Simulation summary

When RaBe2AsP [Cmcm, No. 63] is calculated with DFT (r2SCAN), the volume is 19.8 Å³ per atom.
We ran BEEF-vdW on antifluorite Li2O and found that its volume is 8.3 Å³ per atom. In experiments on it, the volume is 8.26 Å³/atom (diffraction).